According to hybrid DFT (HSE06), V_P in Ca3AlP3 (space group Pnma, orthorhombic) (direct coordinates 0.24 0.25 0.63, Wyckoff symbol 4c) (remark: further charges may be stable) has a (3+/2+) charge transition level above the VBM of 0.30 eV, a (3+/2+) charge transition level below the CBM of 1.26 eV, a (2+/+) charge transition level above the VBM of 0.50 eV, a (2+/+) charge transition level below the CBM of 1.06 eV, a (+/0) charge transition level above the VBM of 1.54 eV and a (+/0) charge transition level below the CBM of 0.02 eV.
According to DFT (r2SCAN), a (111)-oriented L21 Cu2ZrIn surface (terminated by a half layer of In, with Cu beneath) has a work function of 4.53 eV.
According to DFT (r2SCAN), Ca2CuAg (space group Amm2, orthorhombic) has an interband contribution to ε2 at 0.5 eV of 35, an interband contribution to ε2 at 0.75 eV of 44, an interband contribution to ε2 at 1 eV of 25, an interband contribution to ε2 at 1.25 eV of 15, an interband contribution to ε2 at 1.5 eV of 12 and an interband contribution to ε2 at 2 eV of 11.
According to DFT (r2SCAN), La2Mg4RuCu (space group Amm2, orthorhombic) has an incompressibility of 49 GPa.
According to DFT (PBEsol), TiNbC (space group R-3m, rhombohedral) has a lowest optical phonon frequency at Γ (imaginary shown as negative) of -42.13 cm-1.
When C6H8N2 (P21/c) at ambient pressure is measured, the volume is 9.28 Å³/atom (183 K, diffraction). At the rVV10 level, C6H8N2 (space group P21/c, monoclinic) (at p = 1.5 GPa) shows a cell volume per atom of 7.9 Å^3/atom.
According to r²SCAN+rVV10, C4H15N5O5S (space group P-1, triclinic) has an energy above hull (E_hull) of 95 meV/atom, an atomization energy per atom of 4.15 eV atom⁻¹ and a density of 1.63 g/cc.
At the DFT (r2SCAN) level, NaAs (space group P4/mmm, tetragonal) shows a net magnetization of 0.00 μB/atom.